DFT results

- C26H8F2N4S4 in P-1: r2SCAN+rVV10 single-crystal elastic constant C24 -1.4 GPa, single-crystal elastic constant C25 1.4 GPa, single-crystal elastic constant C26 0.4 GPa, single-crystal elastic constant C34 -11.3 GPa, single-crystal elastic constant C35 2.9 GPa, single-crystal elastic constant C36 -3.8 GPa
- Pu2Te4O11Cl2 in P-1: r2SCAN+U magnetic moment 0.00 μB per atom
- YRhO3 in C2/c: r2SCAN Vzz at the Y nucleus 9.07 ×10²¹ V/m², ηQ(Y) 0.65
- Rb3NpSb3Se8 in R-3m: r2SCAN+rVV10 calculated electronic band gap 0.98 eV
- AgCu2GaS4 in I-42m, substitutional chlorine on the sulfur site (Cl_S), 1 in 16: r2SCAN unit cell dimension a 5.473 angstrom, lattice parameter c 10.41 angstrom, ⟨dNN⟩ (dopant site, 4-fold coordination) 2.609 angstrom, ΔV_atom/V_atom 1.336 %
- lanthanum scandate (LaScO3) in P63/mmc: r2SCAN shifted to the HSE06 gap long-wavelength refractive index 1.96, ion-clamped dielectric constant 3.83, RI at 589 nm 1.99, long-wavelength birefringence 0.018, refractive-index anisotropy at 589 nm 0.020, constringence 39; vs measured: LaScO3 (Pnma): refractive index = 2.15 (film, ellipsometry at 400 nm)
- CmCO in C2/m: r2SCAN shifted to the HSE06 gap b-axis refractive index at 589 nm 2.21, index of refraction at 40° to the a-axis for a wavelength of 589 nm 2.24, principal index of refraction at λ = 589 nm with vibration direction 33° from c 2.40
- Y8AuGe3Te4 in R-3m: r2SCAN+rVV10 yttrium 4d density of states at the Fermi energy per eV per yttrium atom 0.71, gold 5d density of states at the Fermi energy per eV per gold atom 0.096, germanium 4s density of states at the Fermi energy per eV per germanium atom 0.002, germanium 4p density of states at the Fermi energy per eV per germanium atom 0.14, tellurium 5s density of states at the Fermi energy per eV per tellurium atom 0.005, tellurium 5p density of states at the Fermi energy per eV per tellurium atom 0.082
- GdMn2Si2 in I4/mmm, +0.8% biaxial strain in the (001) plane: PBEsol unit cell dimension a 3.889 angstrom, lattice parameter c 10.19 angstrom, density ρ 6.967 g/cc, average nearest-neighbour interatomic distance 2.477 angstrom, smallest first-neighbour distance of silicon 2.342 angstrom, longest Si bond length in the first coordination shell 2.485 angstrom; vs measured: unstrained GdMn2Si2 (ThCr2Si2 type, I4/mmm): a = 3.951, c = 10.479 Å (powder, X-ray diffraction)
- 4H-silicon carbide, silicon–oxygen defect pair (Si_C–O_i): HSE06 (remark: the host may rearrange around Si_C–O_i(+4); Si_C–O_i(+4) may not be converged) Eb (energy released on pairing) for p-type limit, EF = Ev 3.22 eV
- indium vanadate (InVO4) in F-43m: PBEsol+U lowest Γ-point phonon frequency excluding acoustic modes (imaginary reported as negative) -79.94 cm-1
- Na2(BH4)Br in I41/a: r2SCAN+rVV10 G 15 GPa, Young modulus 37 GPa
- CaCuAl in P4/nmm: PET-MAD-S 1.6 (machine-learned potential) atomic volume 21.0 A^3/atom
- Ba3HfZr2O9 in P-3m1: PBEsol formation energy -3.40 eV per atom
- MgHgTe2 in Pmn21: HISS (remark: doubtful) harmonic average of the effective mass of holes over crystal directions 0.192 m₀
- Hf3TaN in Pm-3m: LDA density of states within about 0.2 eV of the Fermi energy 0.535 states/eV per atom, arithmetic mean of the Voigt and Reuss shear moduli 106.5 GPa, Young's modulus E in the Hill approximation 269.6 GPa, elastic stiffness coefficient c11 316.8 GPa, elastic stiffness coefficient c12 129.4 GPa, elastic stiffness coefficient c44 116.0 GPa
- ZrS3 in P21/m: r2SCAN band gap Eg neglecting spin-orbit coupling (r2SCAN) 1.46 eV; vs measured: band gap = 2.0 eV (roughly, at an unstated temperature)
- RbAuTe in Pmma, free carriers (electrons): r2SCAN+SOC (remark: The undoped crystal's own electrons and holes change the coefficient by 10 μV/K or more up to 10¹⁸ per cm³ at 900 K, and the second set's often at heavier doping and lower temperature too. Those values hang on the gap, and on giving electrons and holes the same relaxation time. r2SCAN usually makes a gap too narrow. HSE06 gives these bands a gap of 1.40 eV) thermopower at 300 K for a doping level of 1e+18 cm⁻³ -416 μV K⁻¹, thermopower at 300 K for a doping level of 1e+19 cm⁻³ -222 μV K⁻¹, thermopower at 300 K for a doping level of 1e+20 cm⁻³ -69 μV K⁻¹
- ScAlN2 in R-3m, at 12 GPa: HSE06 calculated electronic band gap 1.76 eV
- 84.4SnO2–9.8Ga2O3–5.8In2O3 glass (mol%): r2SCAN+rVV10 (remark: a learned potential made the glass; this method failed its lab check; its conductivities tend to be low) AF thermal conductivity at 300 K 0.786 W/m·K, Dth at 300 K 0.323 mm²/s
- Sr2PaP3 in C2/m: r2SCAN clamped-ion permittivity ε∞ computed with the r2SCAN functional 9.90
- Y2Al in I4/mmm: r2SCAN R at λ = 450 nm 48 %, R at λ = 550 nm 52 %, R at λ = 633 nm 55 %, R at λ = 650 nm 55 %
- SrAg4Ga2 in Cmmm: r2SCAN ratio of absorption cross-section to particle volume for a small sphere suspended in water at wavelengths of 400 to 700 nm 25 μm²/μm³, ratio of absorption cross-section to particle volume for a small sphere suspended in water at wavelengths of 700 to 1350 nm 5.3 μm²/μm³
- BaLa2CrN4 in Cmcm: r2SCAN barium 5d density of states at the Fermi energy per eV per barium atom 0.072, lanthanum 5d density of states at the Fermi energy per eV per lanthanum atom 0.13, lanthanum 4f density of states at the Fermi energy per eV per lanthanum atom 0.021, chromium 3d density of states at the Fermi energy per eV per chromium atom 0.59, nitrogen 2p density of states at the Fermi energy per eV per nitrogen atom 0.083